Calculations on monoclinic Ag2P2O7 (1 1 -1) (space group C2/m) (O termination above O, from the bulk band edges) with r2SCAN meta-GGA yield a surface ionization potential of 7.83 eV. Calculations on LaScO3(100) deposited on orthorhombic BaTiO3(010) with r2SCAN+rVV10 with HSE06 band edges yield a VBO (LaScO3 relative to BaTiO3) of -0.07 eV and a CBO (LaScO3 relative to BaTiO3) of 2.26 eV. Calculations on the point defect Mn(Zn) in orthorhombic Zn3WN4 (space group Pmn21) (site 4b at 0.25 0.33 0.5) with r2SCAN with HSE06 band edges yield an E_CBM - E(+3/+2) of 3.56 eV, an E(+2/+1) - E_VBM of 0.61 eV, an E_CBM - E(+2/+1) of 3.23 eV, an E(+1/0) - E_VBM of 0.97 eV and an E_CBM - E(+1/0) of 2.87 eV. With r2SCAN+rVV10 with HSE06 band edges, we obtain for the 2D heterostructure WSe2/ZrNI (remark: this method failed a lab check: barrier for holes) a VBO (ZrNI relative to WSe2) of -0.150 eV. Calculations on Mn3Cr2Ge3O12 (space group Ia-3d) with r2SCAN+U yield an electron effective mass m* of 0.37 mₑ. Calculations on triclinic Na2S2O7 (space group P-1) (at 300 K) with r2SCAN meta-GGA yield a frequency below which phonons contribute 90% of κ_L of 574 cm^-1. With r2SCAN meta-GGA, we obtain for tetragonal Co4NiIr4 (space group I4/mmm) an abs(m_spin) on Co (SOC) of 1.94 μB. Calculations on rock salt PbTe (1 0 0) (space group Fm-3m) with band alignment in G0W0 (on r2SCAN's bands) yield a surface IP (G0W0) of 5.35 eV and an E_vac − E_CBM (G0W0, most stable face) of 4.11 eV. As measured, PbTe (Fm-3m) has a surface ionisation energy of 4.9 eV (photoemission threshold). As measured, PbTe (Fm-3m) has a surface electron affinity of 4.6 eV (photoemission).